Potassium has an ionization energy of 4.34 eV.

Calcium's ionization energy is 6.11 eV.

For scandium, the ionization energy is 6.56 eV.

The ionization energy of titanium is 6.83 eV.

In the gas phase, vanadium has an ionization energy of 6.75 eV as a free atom.

The measured ionization energy of chromium is 6.77 eV.

The measured ionization energy of manganese is 7.43 eV.

In the gas phase, iron has an ionization energy of 7.90 eV as a free atom.

What is the ionization energy of cobalt? It is 7.88 eV.

For nickel, the ionization energy is 7.64 eV.